RbRaBaPt (P3m1)
functional: r²SCAN+rVV10
volume: 55.0 Å³/atom

LaH2S2Cl (P21/m)
functional: time-dependent LDA
main peak of electron energy loss by TDDFT: 24.8 eV

Li2TaNbO6 (R3), neutral vacant Nb site, 40-atom cell
functional: PBEsol
net spin moment of the cell: 5 μB
largest spin moment on one atom: 0.847 μB

YBC (Cmcm)
functional: r²SCAN+rVV10
density: 4.79 g/cm³
energy above competing phases: 52 meV/atom
cohesive energy: 6.69 eV/atom
states at Fermi level: 0.18 per eV per atom

Lu3NiPd2In3 (P-62m)
functional: r²SCAN
volume: 20.1 Å³/atom

Nb4CN2 (I4/mmm)
functional: PBEsol
density of states within about 0.2 eV of the Fermi level: 0.473 states/eV per atom
shear modulus (Hill average): 159.3 GPa
Young's modulus (Hill average): 403.1 GPa
elastic constant C11: 629.4 GPa
elastic constant C12: 109.5 GPa
elastic constant C13: 135.7 GPa

Mg4SiGe3N8 (P1)
functional: PBEsol
mean electron mass: 0.27 m_e

RbNaCoH5 (Pmmm)
functional: HSE06
computed least direct gap: 2.86 eV

copper dialuminide (P-3m1)
functional: PBE
volume: 14.8 Å³/atom
expt.: CuAl2 (I4/mcm): volume = 14.96 Å³/atom (diffraction)

potassium aluminum molybdate (P-3m1), neutral Mo self-interstitial, 36-atom cell
functional: PBE
remark: doubtful
largest spin moment on one atom: 1.729 μB

K2MnSnP (P-42m)
functional: r²SCAN
density: 3.29 g/cm³
energy above competing phases: 107 meV/atom
cohesive energy: 2.78 eV/atom

WMoO6 (Amm2), two-dimensional structure, 2 layers
functional: rev-vdW-DF2
cleavage energy: 0.30 J/m2

MoONCl (P21/m)
functional: r²SCAN+D4
holes' least distance to the next band, among the states near their edge: 0.00 eV
hole mass in the lightest direction: 2.10 mₑ
hole mass in the heaviest direction: 39.73 mₑ
holes' distance to the next band at their edge: 0.08 eV

NaAlBrCl3 (Cm)
functional: r²SCAN+rVV10
static permittivity: 6.9

ZrWSi2 (P-6m2)
functional: r²SCAN
resistivity times mean free path, ρλ (in the basal plane): 9.966 10⁻¹⁶ Ω m²
resistivity times mean free path, ρλ (along c): 12.17 10⁻¹⁶ Ω m²

trirutile-type lithium hexafluorotitanate
functional: r²SCAN
electronic permittivity: 2.39